Q: What does r2SCAN+DMFT at 600 K with a fixed double counting, paramagnetic give for Li2Se8Ti5 (space group Cm, monoclinic) (double counting: fixed, bands: r2scan, kelvin: 600)?
A: The PM-state E_gap (DMFT) is 0.0 eV, the maximum persistent local magnetic moment along one axis in the paramagnetic state (DMFT) is 0.43 μ_B and the largest DMFT instantaneous local moment m_inst along the spin quantisation axis is 1.61 μ_B.

Q: What does PBEsol+DMFT at 600 K with a fixed double counting, paramagnetic give for CoPtSi (space group Pnma, orthorhombic) (double counting: fixed, kelvin: 600)?
A: The PM-state E_gap (DMFT) is 0.0 eV, the DMFT mass enhancement is 1.90, the Sommerfeld constant per formula unit calculated within DMFT is 17.2 mJ/(mol K²), the maximum persistent local magnetic moment along one axis in the paramagnetic state (DMFT) is 0.60 μ_B and the largest DMFT instantaneous local moment m_inst along the spin quantisation axis is 1.47 μ_B.

Q: What does PBEsol+DMFT at 600 K with a fixed double counting, paramagnetic give for NiPPd5 (space group P4/mmm, tetragonal) (double counting: fixed, bands: pbesol, kelvin: 600)?
A: The PM-state E_gap (DMFT) is 0.0 eV, the DMFT mass enhancement is 1.86, the Sommerfeld constant per formula unit calculated within DMFT is 17.5 mJ/(mol K²), the maximum persistent local magnetic moment along one axis in the paramagnetic state (DMFT) is 0.68 μ_B and the largest DMFT instantaneous local moment m_inst along the spin quantisation axis is 1.08 μ_B.

Task: estimate the r2SCAN+DMFT at 600 K with a fixed double counting, paramagnetic result for CSiTi2 (space group P6_3/mmc, hexagonal).
Answer: PM-state E_gap (DMFT) 0.0 eV, DMFT mass enhancement 1.11, Sommerfeld constant per formula unit calculated within DMFT 4.5 mJ/(mol K²), largest DMFT instantaneous local moment m_inst along the spin quantisation axis 1.55 μ_B and maximum persistent local magnetic moment along one axis in the paramagnetic state (DMFT) 0.08 μ_B

Task: estimate the r2SCAN+DMFT at 600 K with a fixed double counting, paramagnetic result for L12 FePd3 (double counting: fixed, kelvin: 600).
Answer: PM-state E_gap (DMFT) 0.0 eV, maximum persistent local magnetic moment along one axis in the paramagnetic state (DMFT) 3.04 μ_B and largest DMFT instantaneous local moment m_inst along the spin quantisation axis 3.16 μ_B
In experiments on FePd3 (Pm-3m), the band gap is 0 eV (a metal, no gap).

Task: estimate the r2SCAN+DMFT at 600 K with a fixed double counting, paramagnetic result for NiPdSi (space group P-62m, hexagonal).
Answer: PM-state E_gap (DMFT) 0.0 eV, DMFT mass enhancement 1.07, Sommerfeld constant per formula unit calculated within DMFT 1.7 mJ/(mol K²), instantaneous local moment from dynamical mean-field theory 0.909 μ_B and long-time local moment from DMFT 0.00 μ_B

Q: What does PBEsol+DMFT at 600 K with a fixed double counting, paramagnetic give for GaMn4V3 (space group Im-3m, cubic) (double counting: fixed, kelvin: 600)?
A: The PM-state E_gap (DMFT) is 0.0 eV, the DMFT mass enhancement is 1.70, the Sommerfeld constant per formula unit calculated within DMFT is 45.5 mJ/(mol K²), the maximum persistent local magnetic moment along one axis in the paramagnetic state (DMFT) is 0.60 μ_B and the largest DMFT instantaneous local moment m_inst along the spin quantisation axis is 2.04 μ_B.

Q: What does PBEsol+DMFT at 600 K with a fixed double counting, paramagnetic give for Co3Fe5Ni2 (space group R-3m, rhombohedral) (double counting: fixed, bands: pbesol, kelvin: 600)?
A: The PM-state E_gap (DMFT) is 0.0 eV, the maximum persistent local magnetic moment along one axis in the paramagnetic state (DMFT) is 2.46 μ_B and the largest DMFT instantaneous local moment m_inst along the spin quantisation axis is 2.71 μ_B.

Q: What does PBEsol+DMFT at 600 K with a fixed double counting, paramagnetic give for LaThCo2Ni8 (space group P6/mmm) (double counting: fixed, kelvin: 600)?
A: The PM-state E_gap (DMFT) is 0.0 eV, the DMFT mass enhancement is 1.70, the Sommerfeld constant per formula unit calculated within DMFT is 89.5 mJ/(mol K²), the maximum persistent local magnetic moment along one axis in the paramagnetic state (DMFT) is 0.60 μ_B and the largest DMFT instantaneous local moment m_inst along the spin quantisation axis is 1.51 μ_B.

Task: estimate the PBEsol+DMFT at 600 K with a fixed double counting, paramagnetic result for YFeSi (space group P4/nmm).
Answer: PM-state E_gap (DMFT) 0.0 eV, DMFT mass enhancement 2.65, Sommerfeld constant per formula unit calculated within DMFT 30.2 mJ/(mol K²), largest DMFT instantaneous local moment m_inst along the spin quantisation axis 2.17 μ_B and maximum persistent local magnetic moment along one axis in the paramagnetic state (DMFT) 1.41 μ_B

Task: estimate the PBEsol+DMFT at 600 K with a fixed double counting, paramagnetic result for Ba8Cu3Nb5O24 (space group Amm2) (double counting: fixed, bands: pbesol, kelvin: 600).
Answer: PM-state E_gap (DMFT) 0.0 eV, DMFT mass enhancement 2.47, Sommerfeld constant per formula unit calculated within DMFT 17.7 mJ/(mol K²), maximum persistent local magnetic moment along one axis in the paramagnetic state (DMFT) 0.46 μ_B and largest DMFT instantaneous local moment m_inst along the spin quantisation axis 0.88 μ_B

Q: What does PBEsol+DMFT at 600 K with J = 0.45 eV and a fixed double counting, paramagnetic give for TiVNi4Zn2Sb4 (space group P-42m) (j: 0.45, double counting: fixed, bands: pbesol, kelvin: 600)?
A: The PM-state E_gap (DMFT) is 0.0 eV, the DMFT mass enhancement is 1.50, the Sommerfeld constant per formula unit calculated within DMFT is 36.4 mJ/(mol K²), the maximum persistent local magnetic moment along one axis in the paramagnetic state (DMFT) is 0.90 μ_B and the largest DMFT instantaneous local moment m_inst along the spin quantisation axis is 2.00 μ_B.

Task: estimate the r2SCAN+DMFT at 600 K with a fixed double counting, paramagnetic result for Sc2GaVN2 (space group P63/mmc) (double counting: fixed, bands: r2scan, kelvin: 600).
Answer: PM-state E_gap (DMFT) 0.0 eV, maximum persistent local magnetic moment along one axis in the paramagnetic state (DMFT) 0.69 μ_B and largest DMFT instantaneous local moment m_inst along the spin quantisation axis 1.91 μ_B

Task: estimate the r2SCAN+DMFT at 600 K with a fixed double counting, paramagnetic result for FeMn3Si4 (space group R3, rhombohedral).
Answer: PM-state E_gap (DMFT) 0.0 eV, largest DMFT instantaneous local moment m_inst along the spin quantisation axis 1.89 μ_B and maximum persistent local magnetic moment along one axis in the paramagnetic state (DMFT) 0.53 μ_B

Q: What does PBEsol+DMFT at 600 K with a fixed double counting, paramagnetic give for tetragonal Mn2RhSn?
A: The PM-state E_gap (DMFT) is 0.0 eV, the largest DMFT instantaneous local moment m_inst along the spin quantisation axis is 3.77 μ_B and the maximum persistent local magnetic moment along one axis in the paramagnetic state (DMFT) is 3.63 μ_B.

Task: estimate the PBEsol+DMFT at 600 K with a fixed double counting, paramagnetic result for NiPd5In2 (space group I4mm).
Answer: PM-state E_gap (DMFT) 0.0 eV, DMFT mass enhancement 2.10, Sommerfeld constant per formula unit calculated within DMFT 8.8 mJ/(mol K²), largest DMFT instantaneous local moment m_inst along the spin quantisation axis 1.04 μ_B and maximum persistent local magnetic moment along one axis in the paramagnetic state (DMFT) 0.50 μ_B

Task: estimate the r2SCAN+DMFT at 600 K with U = 3 eV and a fixed double counting, paramagnetic result for B2 MoTa (u: 3.0, double counting: fixed, bands: r2scan, kelvin: 600).
Answer: PM-state E_gap (DMFT) 0.0 eV, DMFT mass enhancement 1.05, Sommerfeld constant per formula unit calculated within DMFT 2.6 mJ/(mol K²), maximum persistent local magnetic moment along one axis in the paramagnetic state (DMFT) 0.11 μ_B and largest DMFT instantaneous local moment m_inst along the spin quantisation axis 1.707 μ_B

Q: What does PBEsol+DMFT at 600 K with a fixed double counting, paramagnetic give for Lu2Mn3Ru (space group P6_3/mmc, hexagonal) (double counting: fixed, kelvin: 600)?
A: The PM-state E_gap (DMFT) is 0.0 eV, the maximum persistent local magnetic moment along one axis in the paramagnetic state (DMFT) is 2.90 μ_B and the largest DMFT instantaneous local moment m_inst along the spin quantisation axis is 3.24 μ_B.

Task: estimate the r2SCAN+DMFT at 600 K with a fixed double counting, paramagnetic result for CoSn (space group P2_13, cubic).
Answer: PM-state E_gap (DMFT) 0.0 eV
Experiment gives CoSn (P6/mmm) a band gap of 0 eV (metallic, no gap).

Task: estimate the PBEsol+DMFT at 600 K with a fixed double counting, paramagnetic result for Co3Mg12Ru5 (space group R3, rhombohedral) (double counting: fixed, bands: pbesol, kelvin: 600).
Answer: PM-state E_gap (DMFT) 0.0 eV, DMFT mass enhancement 1.50, Sommerfeld constant per formula unit calculated within DMFT 100.7 mJ/(mol K²), maximum persistent local magnetic moment along one axis in the paramagnetic state (DMFT) 0.60 μ_B and largest DMFT instantaneous local moment m_inst along the spin quantisation axis 1.50 μ_B

Q: What does PBEsol+DMFT at 600 K with a fixed double counting, paramagnetic give for Hf2Mn5Mo3Zr2 (space group P-6m2, hexagonal) (double counting: fixed, kelvin: 600)?
A: The PM-state E_gap (DMFT) is 0.0 eV, the DMFT mass enhancement is 2.90, the Sommerfeld constant per formula unit calculated within DMFT is 153.6 mJ/(mol K²), the long-time local moment from DMFT is 1.90 μ_B and the instantaneous local moment from dynamical mean-field theory is 2.76 μ_B.

Task: estimate the PBEsol+DMFT at 600 K with a fixed double counting, paramagnetic result for C2MoTi (space group R-3m, rhombohedral).
Answer: PM-state E_gap (DMFT) 0.0 eV, DMFT mass enhancement 1.09, Sommerfeld constant per formula unit calculated within DMFT 3.4 mJ/(mol K²), instantaneous local moment from dynamical mean-field theory 1.73 μ_B and long-time local moment from DMFT 0.09 μ_B

Q: What does PBEsol+DMFT at 600 K with a fixed double counting, paramagnetic give for Nb2Fe (space group Cmmm) (double counting: fixed, bands: pbesol, kelvin: 600)?
A: The PM-state E_gap (DMFT) is 0.0 eV, the DMFT mass enhancement is 1.74, the Sommerfeld constant per formula unit calculated within DMFT is 12.2 mJ/(mol K²), the maximum persistent local magnetic moment along one axis in the paramagnetic state (DMFT) is 0.74 μ_B and the largest DMFT instantaneous local moment m_inst along the spin quantisation axis is 1.93 μ_B.

Q: What does PBEsol+DMFT at 600 K with a fixed double counting, paramagnetic give for Fe5Si3Zr (space group P4/mmm, tetragonal)?
A: The PM-state E_gap (DMFT) is 0.0 eV, the largest DMFT instantaneous local moment m_inst along the spin quantisation axis is 2.33 μ_B and the maximum persistent local magnetic moment along one axis in the paramagnetic state (DMFT) is 1.84 μ_B.

Q: What does r2SCAN+DMFT at 600 K with a fixed double counting, paramagnetic give for CCo2Cr3Si (space group Fd-3m, cubic) (double counting: fixed, bands: r2scan, kelvin: 600)?
A: The PM-state E_gap (DMFT) is 0.0 eV, the maximum persistent local magnetic moment along one axis in the paramagnetic state (DMFT) is 0.46 μ_B and the largest DMFT instantaneous local moment m_inst along the spin quantisation axis is 1.99 μ_B.

Task: estimate the r2SCAN+DMFT at 600 K with a fixed double counting, paramagnetic result for MoVZr (space group Imma, orthorhombic).
Answer: PM-state E_gap (DMFT) 0.0 eV and DMFT mass enhancement 1.10

Q: What does r2SCAN+DMFT at 600 K with a fixed double counting, paramagnetic give for FeRhSc2 (space group Fm-3m, cubic) (double counting: fixed, bands: r2scan, kelvin: 600)?
A: The PM-state E_gap (DMFT) is 0.0 eV, the DMFT mass enhancement is 1.20, the Sommerfeld constant per formula unit calculated within DMFT is 8.1 mJ/(mol K²), the maximum persistent local magnetic moment along one axis in the paramagnetic state (DMFT) is 0.30 μ_B and the largest DMFT instantaneous local moment m_inst along the spin quantisation axis is 1.61 μ_B.

Task: estimate the PBEsol+DMFT at 600 K with a fixed double counting, paramagnetic result for B4CoFe3 (space group Pm, monoclinic).
Answer: PM-state E_gap (DMFT) 0.0 eV, DMFT mass enhancement 2.30, Sommerfeld constant per formula unit calculated within DMFT 63.1 mJ/(mol K²), largest DMFT instantaneous local moment m_inst along the spin quantisation axis 1.92 μ_B and maximum persistent local magnetic moment along one axis in the paramagnetic state (DMFT) 0.94 μ_B

Q: What does PBEsol+DMFT at 600 K with a fixed double counting, paramagnetic give for CrMn3TiZr (space group P6_3mc, hexagonal) (double counting: fixed, bands: pbesol, kelvin: 600)?
A: The PM-state E_gap (DMFT) is 0.0 eV, the DMFT mass enhancement is 2.10, the Sommerfeld constant per formula unit calculated within DMFT is 51.9 mJ/(mol K²), the maximum persistent local magnetic moment along one axis in the paramagnetic state (DMFT) is 1.20 μ_B and the largest DMFT instantaneous local moment m_inst along the spin quantisation axis is 2.44 μ_B.

Task: estimate the PBEsol+DMFT at 600 K with a fixed double counting, paramagnetic result for GaGdNi2 (space group Pnma, orthorhombic) (double counting: fixed, bands: pbesol, kelvin: 600).
Answer: PM-state E_gap (DMFT) 0.0 eV, DMFT mass enhancement 1.18, Sommerfeld constant per formula unit calculated within DMFT 7.4 mJ/(mol K²), maximum persistent local magnetic moment along one axis in the paramagnetic state (DMFT) 0.04 μ_B and largest DMFT instantaneous local moment m_inst along the spin quantisation axis 0.99 μ_B

Q: What does r2SCAN+DMFT at 600 K, paramagnetic give for Fe2MnN3 (space group Imm2, orthorhombic) (double counting: following, bands: r2scan, kelvin: 600)?
A: The PM-state E_gap (DMFT) is 0.0 eV.

Task: estimate the PBEsol+DMFT at 600 K with a fixed double counting, paramagnetic result for Nb5V (space group C2/m, monoclinic).
Answer: PM-state E_gap (DMFT) 0.0 eV, DMFT mass enhancement 1.22, Sommerfeld constant per formula unit calculated within DMFT 26.3 mJ/(mol K²), largest DMFT instantaneous local moment m_inst along the spin quantisation axis 1.99 μ_B and maximum persistent local magnetic moment along one axis in the paramagnetic state (DMFT) 0.63 μ_B